BaCu$_2$O$_2$ (space group I4$_1$/amd), (001) in-plane biaxial strain of +2%
functional: r²SCAN
volume: 16.9 Å³/atom
lab value: unstrained BaCu2O2 (I41/amd): volume = 16.48 Å³/atom (diffraction)

Sc$_4$GeO$_8$ (space group C2/m), neutral Sc vacancy defect (4-fold site), 26-atom supercell
functional: r²SCAN
remark: doubtful
net magnetic moment of the simulation cell (spin only): 1 μB
largest single-site spin moment (m$_{max}$): 0.817 μB